DFT results

We ran r²SCAN+rVV10 on Cu2Se4ThTl2 (C2/m) and found that its hull distance is 4 meV atom⁻¹, its cohesive energy per atom is 4.26 eV/atom, its density is 7.89 g cm⁻³ and its spin-orbit-corrected formation energy per atom is -0.882 eV/atom. We ran r2SCAN on BiO6PdSb (P312) and found that its largest longitudinal component of the piezoelectric stress tensor in any direction is 0.59 C m⁻², its effective d33 along the optimum direction is 5.1 pC/N, its max. piezo charge constant d (shear mode) is 11.0 pC/N, its abs(dh) is 0.0 pC/N, its maximum longitudinal piezoelectric voltage coefficient g33* is 28.0 mV m/N and its largest squared electromechanical coupling coefficient for thickness vibration is 0.7 %. When B4Mo2Ta (Immm) is calculated with r2SCAN, the orbital-resolved DOS at EF for Ta 5d (eV⁻¹ per Ta atom) is 0.37, the orbital-resolved DOS at EF for Mo 4d (eV⁻¹ per Mo atom) is 0.78 and the orbital-resolved DOS at EF for B 2p (eV⁻¹ per B atom) is 0.081. When InPO4·H2O (P-1) is calculated with r2SCAN, the occupation n_3p per P atom is 1.0, the occupied P 3p band centre relative to the VBM is -4.69 eV, the occupation n_2p per O atom is 5.0 and the occupied O 2p band centre relative to the VBM is -2.71 eV. We ran r2SCAN on ClHYb (P4/nmm) and found that its shear modulus is 31.7 GPa, its Young's modulus is 78.3 GPa, its Poisson's ratio is 0.24, its density is 7.17 g cm⁻³, its hydrostatic bulk modulus is 46.5 GPa and its universal anisotropy index A^U is 1.5. Experiment gives it a density of 6.875 g/cm³ (PbFCl type (matlockite), single crystal, X-ray density, single-crystal X-ray diffraction). When the CdTe–Zn0.375Cd0.625Te heterointerface on a (110) CdTe substrate is calculated with HSE06 with spin–orbit coupling, the conduction-band offset (Zn0.375Cd0.625Te minus CdTe) is 0.0131 eV, the valence-band offset (CdTe minus Zn0.375Cd0.625Te) is -0.0741 eV, the calculated band gap of CdTe is 1.27 eV and the calculated band gap of Zn0.375Cd0.625Te is 1.21 eV. When Fe3Ni3Pt2 (Pmmm) is calculated with r2SCAN, the unscreened plasma frequency is 5.76 eV, the r.m.s. Fermi speed is 5.43 ×10⁵ m/s, the ρ·λ is 10.6 ×10⁻¹⁶ Ω m², the minimum plasma frequency is 5.53 eV, the largest principal value of ωp is 5.88 eV and the figure of merit ρλ along the optimal transport axis is 9.87 ×10⁻¹⁶ Ω m². We ran r2SCAN on a (11-21)-oriented surface of PSi2Ti6 (P-62m) (terminated by 2 Si over 2 Ti) and found that its WF is 4.42 eV. We ran BEEF-vdW on β-O8U3 (remark: doubtful: it includes the strain energy of another functional's geometry) and found that its formation energy is -3.25 eV/atom. As measured, O8U3 (Amm2) has a formation enthalpy of -3536 kJ/mol (298 K, combustion calorimetry). When Al8Cu4Th (I4/mmm) is calculated with r2SCAN, the shear modulus is 62 GPa and the Young's modulus is 157 GPa. We ran HSE06 with spin–orbit coupling on hole carriers in HgMgSe2 (P3m1) and found that its Seebeck coefficient at 600 K and a carrier concentration of 1e+18 cm⁻³ is 575 μV K⁻¹, its Seebeck coefficient at 600 K and a carrier concentration of 1e+19 cm⁻³ is 380 μV K⁻¹, its Seebeck coefficient at 600 K and a carrier concentration of 1e+20 cm⁻³ is 207 μV K⁻¹ and its Seebeck coefficient at 600 K and a carrier concentration of 1e+21 cm⁻³ is 81 μV K⁻¹. We ran r²SCAN+rVV10 on AgGeMg2PdSb (Pmm2) (substrate: InAs(001)) and found that its lattice mismatch strain with the InAs(001) substrate at the best simple match is 2.2 % and its smallest commensurate supercell area on InAs(001) with strain ≤ 2% is 55 Å². We ran B3LYP on monoclinic double perovskite NbO6Sr2Y and found that its calculated electronic band gap is 5.20 eV. Measurements on it find a band gap of 3.9 eV (powder, diffuse reflectance). We ran r2SCAN on NaBa4B3N6 (Im-3m) and found that its slope of ω(P) for the highest-energy phonon is 9.1 cm-1/GPa, its Grüneisen parameter γi of the highest-wavenumber mode is 0.37, its lowest mode Grüneisen parameter γi, excluding modes below 50 cm-1 is -0.8 and its B0 is 68 GPa. When Hf4O16Sn3Ti (Immm) is calculated with r2SCAN, the net spin moment is 0.00 μB per atom. We ran r²SCAN with spin–orbit coupling on hole carriers in Cu3In4N5Sr8 (Immm) (remark: The undoped crystal's own electrons and holes change the coefficient by 10 μV/K or more up to 10²⁰ per cm³ at 300 K, up to 10²⁰ at 600 K and up to 10²¹ at 900 K, and the second set's often at heavier doping and lower temperature too. Those values, of which some even have their sign reversed, hang on the overlap, and on giving electrons and holes the same relaxation time. r2SCAN can close a real gap) and found that its Seebeck coefficient at 600 K and a carrier concentration of 1e+18 cm⁻³ is -2 μV K⁻¹, its Seebeck coefficient at 600 K and a carrier concentration of 1e+19 cm⁻³ is -1 μV K⁻¹, its Seebeck coefficient at 600 K and a carrier concentration of 1e+20 cm⁻³ is 1 μV K⁻¹ and its Seebeck coefficient at 600 K and a carrier concentration of 1e+21 cm⁻³ is 27 μV K⁻¹. We ran r²SCAN+rVV10 with HSE06 band edges on a Co substitutional on Cu (CoCu) in Cu2HgSSiTe3 (Cm) (remark: further charges may be stable) and found that its PL band width W(300 K) for electron capture by the +1 state is 0.23 eV. We ran r²SCAN+D3(BJ) on Bi2Te5 (C2/m) and found that its formation energy is -0.04 eV/atom. We ran r2SCAN on WFeRh2 (I4/mmm) and found that its density of states at the Fermi level is 0.58 per eV per atom. We ran r²SCAN+U on CaCoF6Mg (P-31c) (at 300 K) and found that its percentage ratio of third-order to harmonic forces under classical thermal sampling is 21, its percentage of the inverse lifetime of heat-carrying phonons due to four-phonon collisions is 8 and its coherence contribution to lattice thermal conductivity in percent is 10. When Mg2FeH6 (Fm-3m) is calculated with r2SCAN, the density is 2.86 g cm⁻³, the energy above the lowest-energy combination of other phases is -132 meV atom⁻¹ and the cohesive energy per atom is 2.78 eV/atom. In the lab, it shows a density of 2.72 g/cm³. We ran Boltzmann equation in PET-MAD, on a structure that the potential relaxed and DFT didn't on Al2B2Be7O15Si (R3m) (temperature: 300, grain: 20) and found that its average κL at 300 K (MLIP, BTE) is 15.77 W m⁻¹ K⁻¹, its highest principal lattice thermal conductivity at 300 K from the Peierls–Boltzmann equation with a machine-learned force field is 20.11 W m⁻¹ K⁻¹, its LTC in the most thermally resistive direction at 300 K from the phonon Boltzmann equation with MLIP force constants is 7.09 W m⁻¹ K⁻¹, its anisotropy factor κ_lat(max)/κ_lat(min) at T = 300 K from the BTE with MLIP force constants is 2.84, its isotopically pure mean κL at 300 K (MLIP, BTE) is 16.08 W m⁻¹ K⁻¹ and its mean ratio of phonon linewidth to phonon frequency at 300 K from the Boltzmann equation with MLIP force constants is 0.90 %. We ran a dielectric-dependent hybrid with spin–orbit coupling on the KTaO3–PbTi0.5Ge0.5O3 heterointerface on a (001) PbTi0.5Ge0.5O3 substrate and found that its valence-band offset (KTaO3 minus PbTi0.5Ge0.5O3) is -1.169 eV, its calculated band gap of KTaO3 is 3.866 eV and its calculated band gap of PbTi0.5Ge0.5O3 is 3.337 eV. When CsS2SeSn (P-1) is calculated with r²SCAN+rVV10, the shear modulus is 10 GPa and the Young's modulus is 25 GPa. We ran r2SCAN on BiCa2Pd2 (Immm) (remark: metallic, and in good metals electrons carry most of the heat) and found that its B/G is 3.14, its speed of sound (longitudinal) is 3.65 km/s, its transverse elastic wave velocity vt is 1.73 km/s, its Debye sound velocity vD is 1.94 km/s, its θD is 202 K and its κph,min is 0.48 W m⁻¹ K⁻¹. We ran PBEsol on Ca3BPO3 (P63/mmc) and found that its lowest zone-center optical phonon frequency (negative if imaginary) is 80.93 1/cm, its ⟨ε∞⟩ is 5.072, its direction-averaged n(0) is 2.252 and its linear birefringence (e-ray index minus o-ray index) is -0.132. We ran r2SCAN on K3SiF7 (P4/mbm) and found that its bulk modulus B0 is 36 GPa. When Au2Ba3Sb4Zn2 (P-3m1) is calculated with r²SCAN+rVV10, the ε″ (interband, 3 eV) is 12 and the ε″ (interband, 5 eV) is 8.2. We ran MACE-MPA-0 (machine-learned potential) on Co2Ni (P-3m1) and found that its formation energy is 0.01 eV/atom. When BaCeO2Cl (P4mm) is calculated with HSE06, the largest unsigned sphere-projected magnetic moment among cerium sites is 0.93 Bohr magnetons. When BaS5Sn2 (Pccn) is calculated with r²SCAN+rVV10, the square root of the per-axis mean-square displacement (MSD) of Ba at 0 K is 0.043 Å, the square root of the per-axis mean-square displacement (MSD) of Sn at 0 K is 0.039 Å and the square root of the per-axis mean-square displacement (MSD) of S at 0 K is 0.055 Å. We ran r2SCAN on CaO4W (R-3m) and found that its formation energy is -2.62 eV/atom. Measurements on CaO4W (I41/a) find a formation enthalpy of -1624 kJ/mol, or -2.8053 eV/atom (298 K).